DFT results

When Li2MgPd3O8 (R-3m) is calculated with r2SCAN shifted to the HSE06 gap, the refractive index in the long-wavelength limit is 2.41, the optical permittivity ε<sub>opt</sub> is 5.80, the refractive index n (λ = 589 nm) is 2.55, the long-wavelength birefringence is 0.186, the birefringence Δn at 589 nm is 0.200 and the Abbe coefficient is 13.
When Be2 P4 Si1 Sn1 (I-4, No. 82) is calculated with HISS, the calculated minimum direct band gap is 2.211 eV.
When amorphous Ge–Te–Se (22 at.% Ge, 55 at.% Te and 23 at.% Se) is calculated with r2SCAN+rVV10 (remark: a learned potential made the glass; its conductivities tend to be high), the κ<sub>min</sub> (Cahill-Pohl, 300 K) is 0.24 W m⁻¹ K⁻¹, the Cahill-Pohl minimum thermal conductivity at high temperature is 0.24 W m⁻¹ K⁻¹, the longitudinal speed of sound is 2.17 km/s and the shear sound velocity is 1.15 km/s.
We ran r²SCAN on MnSc2Se2S2 (Cm) (at 600 K) and found that its phonon thermal conductivity in the a direction inside one 100 nm grain is 0.87 W m⁻¹ K⁻¹, its b-axis κ<sub>ph</sub> within one 100 nm crystallite is 1.7 W m⁻¹ K⁻¹ and its lattice thermal conductivity κ<sub>L</sub> of an individual 100 nm crystallite along the c axis is 1.0 W m⁻¹ K⁻¹.
We ran r²SCAN on the Sr-In compound SrIn<sub>3</sub> (Cmcm, No. 63) and found that its electric field gradient V<sub>zz</sub> at Sr is 0.42 ×10²¹ V/m², its η of the EFG at Sr is 0.36, its magnitude of the Sr quadrupole coupling constant is 3.07 MHz and its frequency of the uppermost Sr NQR line is 0.506 MHz.
When the Ca-Cu-Ag compound Ca<sub>3</sub>CuAg<sub>2</sub> (Pnma, No. 62) is calculated with r2SCAN+rVV10, the E<sub>f</sub> is -0.20 eV/atom.
We ran HSE06 + spin-orbit coupling on p-type carriers in 3R-WSe<sub>2</sub> (R3m, No. 160) and found that its S at carrier concentration 1e+18 cm⁻³ and T = 900 K is 661 uV/K, its S at carrier concentration 1e+19 cm⁻³ and T = 900 K is 464 uV/K, its S at carrier concentration 1e+20 cm⁻³ and T = 900 K is 269 uV/K and its S at carrier concentration 1e+21 cm⁻³ and T = 900 K is 94 uV/K.
We ran r2SCAN+rVV10 on Bi3 Br7 S1 (P3m1, No. 156) and found that its E<sub>f</sub> is -0.76 eV/atom.
We ran r²SCAN on scandium zirconium nitride (Sc<sub>4</sub>ZrN<sub>4</sub>) (I4/m, No. 87) and found that its width of the hyperbolic frequency range is 0.00 eV and its mean imaginary dielectric constant ε₂ due to interband transitions at wavelengths of 800 to 2500 nm is 17.
When SrCaYBiO6 (P-1) is calculated with G₀W₀@r2SCAN (with r2SCAN's spin-orbit coupling added), the calculated G0W0+SOC direct band gap is 4.57 eV and the calculated E<sub>g</sub>,dir − E<sub>g</sub> (G0W0+SOC) is 0.15 eV.
When barium zirconium niobium oxide (Ba<sub>2</sub>ZrNbO<sub>6</sub>) (Fm-3m, No. 225) is calculated with TM, the near-Fermi-level density of states (DOS, window half-width ≈ 0.2 eV) is 0.220 states/eV per atom.
We ran r2SCAN+rVV10 shifted to the HSE06 gap on Ba10Bi3Sb3 (P-62m) and found that its ordinary refractive index at 589 nm is 3.79 and its index of refraction along c at a wavelength of 589 nm is 3.76.
We ran HSE on tantalum molybdenum silicide (Ta<sub>2</sub>MoSi<sub>2</sub>) (P4/mbm, No. 127) and found that its c<sub>33</sub> is 316.3 GPa, its c<sub>44</sub> is 168.0 GPa, its ν<sub>H</sub> is 0.258, its polycrystalline P-wave velocity is 6.085 km/s, its polycrystalline transverse sound velocity is 3.477 km/s and its Debye temperature from elastic constants is 465.4 K.
We ran r²SCAN on the Mg-Pd-Cu compound Mg<sub>5</sub>Pd<sub>4</sub>Cu (P4/mmm, No. 123) (remark: elastically unstable) and found that its second-order elastic constant C<sub>11</sub> is 99.5 GPa, its second-order elastic constant C<sub>12</sub> is 101 GPa, its second-order elastic constant C<sub>13</sub> is 88.3 GPa, its second-order elastic constant C<sub>33</sub> is 120 GPa, its second-order elastic constant C<sub>44</sub> is 64.1 GPa and its second-order elastic constant C<sub>66</sub> is 59.7 GPa.
When p-type carriers in B2 F2 O3 Pb1 (P31m, No. 157) is calculated with r2SCAN + spin-orbit coupling, the highest power factor normalised by the relaxation time at 300 K is 31 ×10¹⁰ W/(m K² s), the highest power factor normalised by the relaxation time at 600 K is 48 ×10¹⁰ W/(m K² s) and the highest power factor normalised by the relaxation time at 900 K is 54 ×10¹⁰ W/(m K² s).
We ran r²SCAN on YNi2Si2 (I4/mmm) and found that its electron–phonon coupling constant λ is 0.38, its proportion of the total e-ph coupling strength λ carried by the three lowest-lying branches is 36 %, its critical temperature for superconductivity is 0.26 K, its anisotropic superconducting transition temperature is 0.32 K, its critical temperature T<sub>c</sub> estimated with McMillan's equation is 0.30 K and its Tc (Allen-Dynes) is 0.30 K.
When Ti2MoWAg6Al6 (Fmmm) (-1.2% uniaxial strain along [010]) is calculated with PET-OMAD-S (machine-learned potential), the strain energy per atom is 0.770 meV atom⁻¹ and the axial stress under uniaxial loading (tensile positive) is -1.192 GPa.
When the Y-Ir-Zn compound YIrZn (Cmcm, No. 63) is calculated with r²SCAN, the Y 4d PDOS per atom integrated over occupied states is 2.2, the occupied Y 4d band center relative to the Fermi level is -2.44 eV, the Ir 5d PDOS per atom integrated over occupied states is 8.3, the occupied Ir 5d band center relative to the Fermi level is -2.40 eV, the Zn 3d PDOS per atom integrated over occupied states is 9.9 and the occupied Zn 3d band center relative to the Fermi level is -7.31 eV.
We ran GGA-PBEsol on lutetium oxide (Lu<sub>2</sub>O<sub>3</sub>) (Cmcm, No. 63) ((010) biaxial strain, ε = -2%) and found that its photon energy at which the absorption coefficient reaches 10 μm⁻¹ is 3.783 eV, its optical reflectance for 589 nm light is 16.21 %, its refractive index n (λ = 589 nm) is 2.348, its k at 589 nm is 0.000, its refractive index n (λ = 193 nm) is 2.739 and its k at 193 nm is 0.793. Measurements on unstrained Lu2O3 (Ia-3) find a refractive index of 1.9349 (single crystal, at 589.3 nm, small-prism refractometry).
We ran r²SCAN on barium platinum germanide (BaPtGe) (P2<sub>1</sub>3, No. 198) and found that its mean atoms-in-molecules (AIM) charge on Ba is 1.29 e, its mean atoms-in-molecules (AIM) charge on Pt is -1.26 e and its mean atoms-in-molecules (AIM) charge on Ge is -0.03 e.
When a Si vacancy in Ag1 Ga1 Se4 Si1 (I-4, No. 82) (Δμ at the growth limit of lowest defect ΔH<sub>f</sub>) is calculated with r2SCAN+rVV10 with HSE06 band edges (remark: further charges may be stable), the energy of formation for net charge -3 with the electron chemical potential at the VBM is 7.12 eV and the energy of formation for net charge -4 with the electron chemical potential at the VBM is 9.57 eV.
We ran r²SCAN on the (11-20) surface of Sc7BCl12 (R3) (ending in Cl over Cl and Cl, from the bulk band edges) and found that its surface electron affinity is 3.86 eV.
We ran r²SCAN on Cu1 S1 Sc1 Se1 (C2/m, No. 12) and found that its E<sub>f</sub> is -1.40 eV/atom.
We ran r²SCAN on H6 K2 O6 Pd1 (R-3, No. 148) and found that its hydrostatic pressure coefficient of the energy gap is -11.0 meV/GPa, its calculated bandgap volume deformation potential α<sub>V</sub> is 0.42 eV, its calculated derivative of the smallest direct gap with respect to ln V is 0.42 eV and its bulk modulus −V(∂P/∂V) is 38.4 GPa.